First-principles data

trigonal CuAsS in P-3m1 by HISS -> theoretical band-gap energy 0.00 eV
monoclinic HfMo2O6 in P21/c by r2SCAN meta-GGA -> D_calc 7.49 g cm⁻³, E_coh 6.49 eV/atom, total DOS at the Fermi energy 0.138 per eV per atom
cubic ScB12, P = 1.5 GPa by MACE-MPA-0 (machine-learned potential) -> cell volume per atom 7.8 Å^3/atom [measured: ScB12 (Fm-3m) at ambient pressure: volume 7.80 Å³/atom (diffraction)]
tetragonal La3Ru8P8 in P4/mmm by r2SCAN meta-GGA -> unscreened free-carrier plasma energy ħω_p 2.94 eV, energy of the lowest-lying plasmon 17.22 eV, absorptance averaged over the solar spectrum in the opaque limit 51 %, T_vis of a 10 nm film 28 %, spectral width of the indefinite-permittivity range 0.00 eV, mean imaginary part of the interband dielectric function from 800 to 2500 nm 21
monoclinic RbNaFe2Cl8 in C2/m by HSE06 hybrid DFT -> theoretical minimum direct band gap 3.70 eV
trigonal Zn2SeS in P3m1, native Se interstitial (Se_i), at the defect's most favorable μ limit by r2SCAN with HSE06 band edges -> energy of formation for net charge +2 with the electron chemical potential at the VBM 2.00 eV, energy of formation for net charge +1 with the electron chemical potential at the VBM 1.98 eV, energy of formation for net charge -1 with the electron chemical potential at the VBM 5.01 eV, energy of formation for net charge -2 with the electron chemical potential at the VBM 7.32 eV
rhombohedral Hf2V3Ga in R-3m by r2SCAN meta-GGA -> cell volume per atom 16.8 Å^3/atom
Mg4Pt2PdCu in R-3m by r2SCAN meta-GGA -> theoretical band-gap energy 0.00 eV
orthorhombic CuAu4Al in Cmmm by r2SCAN meta-GGA -> average Cu Bader charge 0.37 e, average Au Bader charge -0.60 e, average Al Bader charge 2.03 e
Mg4Ti5TaO16 in P1 by HSE06 hybrid DFT -> theoretical band-gap energy 1.41 eV
monoclinic NaSc(HPO4)2(010) surface in Cc, terminated by HO over 2 O, O, H, half a layer of P, PO, O and HO, from the bulk band edges by HSE06 hybrid DFT -> surface ionization potential 8.66 eV
Fm-3m Rb2Te(110) on P4mm BaTiO3(210), fit 2 by r2SCAN+rVV10 -> work of separation per unit area 0.822 J/m^2, shortest film–substrate distance 2.58 Å, interfacial dipole shift -0.876 eV
tetragonal LaRuGe3(100) surface in I4mm, 4.4 Å thick layer by HSE03+SOC -> theoretical band-gap energy 0.00 eV
Li16Zn8Al16Se37S2 in P1, gap: HSE06 by the Bethe-Salpeter equation (on r2SCAN's bands) -> Bethe-Salpeter binding energy Eb of the first singlet exciton 0.433 eV, E(first bright exciton) − E(S1) 0.000 meV, E(first non-dark singlet) − E(S1) 0.000 meV, total oscillator strength of the lowest bright exciton 0.61 per nm³, oscillator strength of the first bright exciton along its strongest polarization direction 1.8 per nm³, exciton singlet–triplet splitting 680.1 meV
cubic Ta4Co2C in Fd-3m by r2SCAN meta-GGA -> density of electronic states at εF 0.58 per eV per atom
orthorhombic (H3O)SO3F in Pnma by r2SCAN + spin-orbit coupling -> energy separation of the spin-split valence bands 0.00 meV, valence-band spin-splitting constant 0.00 eV Å, CB spin splitting 0.00 meV, conduction band spin splitting parameter αc 0.00 eV Å